{"formula": "SrRaSeTe", "sg": "#160", "case": "on the lattice of BaSrSeTe", "xc": "SCAN", "theoretical smallest direct gap [eV]": 2.540}
{"formula": "ordered Ga0.625Al0.375As", "sg": "#8", "xc": "PBE0@PBE", "theoretical smallest direct gap [eV]": 2.216}
{"formula": "chalcopyrite SnZnAs2", "case": "-1% biaxial strain in the (001) plane", "xc": "GW (G0W0 from HSE06)", "theoretical smallest direct gap [eV]": 0.790, "experiment": "unstrained SnZnAs2 (I-42d): band gap 0.7 eV (polycrystal, thermal gap from Arrhenius slope of high-temperature conductivity)"}
{"formula": "Ba5Sb2OTe", "sg": "#123", "xc": "WC", "theoretical smallest direct gap [eV]": 0.466}
{"formula": "CO2", "sg": "#136", "xc": "GW (G0W0 from r2SCAN)", "theoretical smallest direct gap [eV]": 11.27}
{"formula": "Al4Se4TeS", "sg": "#25", "case": "-1.5% biaxial strain in the (100) plane", "xc": "evGW@r2SCAN", "theoretical smallest direct gap [eV]": 4.051}
{"formula": "InAlSb2", "sg": "P3m1", "case": "-2.25% biaxial strain in the (0001) plane, other dimensions held", "xc": "GW (G0W0 from PBEsol)", "theoretical smallest direct gap [eV]": 1.107}
{"formula": "ordered Mg0.4Zn0.6O", "sg": "#139", "xc": "GGA-PBEsol", "theoretical smallest direct gap [eV]": 2.708, "experiment": "Mg0.4Zn0.6O (alloy, wurtzite, P63mc): optical gap 4.35 eV (film, 298 K, direct-gap plot, excitonic edge, barrier layer, optical transmittance)"}